DFT results

compound	space group	system	method	remark	result	lab value
trigonal intermetallic RuAgRh2	P3m1	-	r²SCAN	-	theoretical band gap 0.00 eV	-
CdAu2I4	I41/a	-	GGA-PBE	-	density 2.44 g cm⁻³; energy relative to the most stable decomposition products 16 meV atom⁻¹; cohesive energy of the solid 2.02 eV per atom	-
triclinic KMn6O12 (potassium manganese oxide)	P-1	-	r2SCAN+U	-	density 3.29 g cm⁻³; energy relative to the most stable decomposition products 64 meV atom⁻¹	-
SrF2	Pnma	-	HSE	-	average volume per atom 14.9 A^3/atom	SrF2 (Fm-3m): volume 16.26 Å³/atom (diffraction)
La4Ac	R-3m	-	r2SCAN+rVV10	-	density 6.92 g cm⁻³; cohesive energy of the solid 4.13 eV per atom	-
orthorhombic LuSBr	Pmmn	-	r²SCAN	-	average volume per atom 29.3 A^3/atom	-
KCrSi3O8	Cm	-	r²SCAN	-	density 4.10 g cm⁻³; energy relative to the most stable decomposition products 108 meV atom⁻¹; cohesive energy of the solid 5.87 eV per atom	-
PbCdSe2	P3m1	-	GGA-PBE	doubtful	CBM effective mass 0.26 m_e	-
orthorhombic intermetallic SrNiPt2Al2	Cmmm	-	GGA-PBE	-	magnetic moment per atom 0.00 μB per atom	-
tetragonal ordered Rb0.5K0.5F3	I422	-	r2SCAN+rVV10	-	density 3.04 g cm⁻³; energy relative to the most stable decomposition products 21 meV atom⁻¹; cohesive energy of the solid 2.47 eV per atom	-
tetragonal ordered Mg0.5Hg0.5S	P-4m2	(001) in-plane biaxial strain of +2%, no out-of-plane cell relaxation	r²SCAN	-	CBM effective mass 0.18 m_e	-
MgFe2Br6	Pnnm	-	r2SCAN+U+rVV10	-	density 4.53 g cm⁻³; energy relative to the most stable decomposition products 51 meV atom⁻¹	-